Computed values

We ran TM on hexagonal BaBr2 (uniaxial strain ∥ [1-100]: +1.5%) and found that its volume is 33.4 Å³ per atom. Measurements on unstrained BaBr2 (Pnma) find a volume of 33.90 Å³/atom (diffraction).
We ran r2SCAN+rVV10 on Ba2SnTe2S2 [P21/m] and found that its mean on site force constant (Ba) is 56 N/m, its mean on site force constant (Sn) is 208 N/m, its mean on site force constant (Te) is 69 N/m and its mean on site force constant (S) is 104 N/m.
When MgCdGe2As4 [I-4] (uniaxial strain ∥ [100]: +2%) is calculated with PBE0, the volume is 25.1 Å³ per atom.
When LuHBrI [P63mc] is calculated with PET-MAD-S 1.6+D3(BJ) (machine-learned potential), the elastic constant C44 is 9.28 GPa and the Poisson's ratio (Hill average) is 0.227.
When C6H4ClNO [P21] (biaxially strained by +1% in the (100) plane) is calculated with r2SCAN+D4, the hole mass (harmonic mean over directions) is 3.489 m_e, the energy relative to the unstrained cell is 0.126 meV/atom and the mean in-plane stress, positive in tension is 0.175 GPa.
We ran HSE06 on the O 1s XPS peak of NbVO5 [Pnma] and found that its binding energy from the valence band top is 526.51 eV.
We ran r2SCAN + spin-orbit coupling on C18H10FeN6Pd [Pnnm] and found that its valence spin splitting is 0.00 meV, its valence spin splitting coefficient α is 0.00 eV Å, its conduction spin splitting is 0.00 meV and its conduction spin splitting coefficient α is 0.00 eV Å.
When NaCr2ThO8 [I-4m2] is calculated with r2SCAN+U, the largest spin moment within a sphere is 0.73 μB.